| crystal | symmetry | system | method | remark | result | experiment |
|---|---|---|---|---|---|---|
| BeTe(110) [F-43m]/CaSc<sub>2</sub>O<sub>4</sub>(001) [Pnma] interface | - | - | r2SCAN+rVV10 | - | ideal work of separation 0.80 J/m²; minimum distance across the interface d<sub>min</sub> 1.50 Å; dipole-induced potential shift at the interface 1.52 eV | - |
| Ca1 La2 Mo1 O6 | No. 14 | - | r2SCAN+U and HSE06 | - | ε(0) 24.4 | - |
| Ni1 O8 Se2 Sr1 | No. 148 | - | r2SCAN+U | - | pressure derivative of the band gap 5.6 meV/GPa; calculated change in band gap per unit volumetric strain -0.33 eV; calculated hydrostatic deformation potential of the lowest direct gap (dE/d ln V) -0.63 eV; volume dependence of the magnetic moment, ∂ln m/∂ln V -0.01; bulk modulus under hydrostatic loading 58.7 GPa | - |
| ordered Cd<sub>0.5</sub>Hg<sub>0.25</sub>Zn<sub>0.25</sub>Se | No. 8 | +0.8% isotropic strain within the (001) plane | HSE06 | - | min. optical phonon freq. at Γ (imag. as negative) 30.23 cm-1 | - |
| F3 Y1 | No. 165 | valence-band holes | r2SCAN + spin-orbit coupling | - | Seebeck coefficient S at T = 300 K and doping concentration 1e+18 cm⁻³ 662 μV/K; Seebeck coefficient S at T = 300 K and doping concentration 1e+19 cm⁻³ 465 μV/K; Seebeck coefficient S at T = 300 K and doping concentration 1e+20 cm⁻³ 271 μV/K; Seebeck coefficient S at T = 300 K and doping concentration 1e+21 cm⁻³ 109 μV/K | - |
| O1 Pd1 Sc2 | No. 12 | - | r²SCAN | - | interband contribution to ε<sub>2</sub> at 3 eV 5.9; interband contribution to ε<sub>2</sub> at 5 eV 6.2 | - |
| La3CBi | Pm-3m | - | r2SCAN+rVV10 | - | color coordinate L* 59; CIE a* 3; b* value -11; CIELAB chroma 11 | - |
| O6 Sc1 Ta1 Zr1 | No. 102 | (100) face, film thickness 7.2 Å | SevenNet-l3i5 (machine-learned potential) | - | E<sub>surf</sub> 1.07 J/m² | - |
| CoPuO4(OH)2 | P-1 | - | r2SCAN+U | - | hole effective density of states (Nv) at 300 K 1.6e+20 cm^-3; VB1–VB2 splitting in the spin channel of the VBM 0.16 eV; absolute energy difference between the majority- and minority-spin VBMs 0.06 eV | - |
| Cs<sub>2</sub>B<sub>4</sub>O<sub>5</sub>(OH)<sub>4</sub>·H<sub>2</sub>O | No. 2 | - | r²SCAN | - | formation energy relative to the convex hull 0.0 meV/atom; E<sub>coh</sub> per atom 5.07 eV per atom; ρ<sub>calc</sub> 3.05 g/cc | - |
| Si | - | indium-zinc pair (In<sub>Si</sub>–Zn<sub>Si</sub>) | HSE06 | - | (0/-) defect level above the top of the valence band 0.26 eV; (0/-) defect level below the bottom of the conduction band 0.88 eV | - |
| MnIr5 | P2/m | - | revTPSS | - | calculated band gap 0.00 eV | - |
| CrFeCoSi | F-43m | - | r²SCAN | - | elastic constant C<sub>11</sub> 302 GPa; elastic constant C<sub>12</sub> 222 GPa; elastic constant C<sub>44</sub> 169 GPa | - |
| Pb5Zr3Ti2O15 | Cmm2 | - | r²SCAN | - | refractive index for polarisation parallel to the a-axis 2.421; n (E ∥ b) 2.420; refractive index n<sub>c</sub> (E ∥ c) 2.355 | PbZr0.6Ti0.4O3 (alloy, R3m): refractive index = 2.45 (film, at 800 nm, ellipsometry) |
| Mg3 Mo1 N4 | No. 31 | (010) face, terminated by Mg<sub>2</sub>N<sub>2</sub> over MgMoN | r²SCAN | - | shift of the outer N atoms toward the vacuum, relative to the slab midplane -0.06 Å; shift of the outer Mg atoms toward the vacuum, relative to the slab midplane -0.23 Å | - |
| Pt1 S2 Ta1 Te2 | No. 10 | - | vdW-DF-cx | - | formation energy -0.55 eV per atom | - |
| pyrochlore-type La<sub>2</sub>Zr<sub>2</sub>O<sub>7</sub> | - | (111) face | r²SCAN | may be polar | E<sub>surf</sub> 1.49 J/m² | - |
| Fe2 Li1 N3 Sr2 | No. 15 | (101) face | r²SCAN | - | E<sub>surf</sub> 1.02 J/m² | - |
| As1 Bi1 Ga2 | No. 160 | - | r2SCAN+rVV10 | - | ε<sub>1</sub> at 633 nm 12; ε″(633 nm) 13 | - |
| Se2 Sr1 Tl2 | No. 166 | - | HSE06+D3 | - | formation energy -1.16 eV per atom | - |
| As1 Cl1 Hg3 S4 | No. 186 | - | r²SCAN | - | abs(C<sub>Q</sub>) for Cl 1.39 MHz; highest Cl NQR frequency 0.697 MHz | - |
| Bi4 S7 Sn1 | No. 164 | conduction electrons | r2SCAN + spin-orbit coupling | The undoped crystal's own electrons and holes change the coefficient by 10 μV/K or more up to 10¹⁸ per cm³ at 300 K, up to 10¹⁹ at 600 K and up to 10¹⁹ at 900 K, and the second set's often at heavier doping and lower temperature too. Those values hang on the gap, and on giving electrons and holes the same relaxation time. r2SCAN usually makes a gap too narrow. HSE06 gives these bands a gap of 0.50 eV | Seebeck coefficient S at T = 600 K and doping concentration 1e+18 cm⁻³ -145 μV/K; Seebeck coefficient S at T = 600 K and doping concentration 1e+19 cm⁻³ -168 μV/K; Seebeck coefficient S at T = 600 K and doping concentration 1e+20 cm⁻³ -84 μV/K | - |
| Ca2 Fe3 O8 | No. 2 | - | r2SCAN+U | - | hole mass 3° off the a-axis 1.9 m0; m* of holes at 16° from the c-axis 24 m0 | - |
| Al1 Cu2 S1 Se2 | No. 9 | - | r²SCAN | - | elastic constant C<sub>46</sub> -8.6 GPa | - |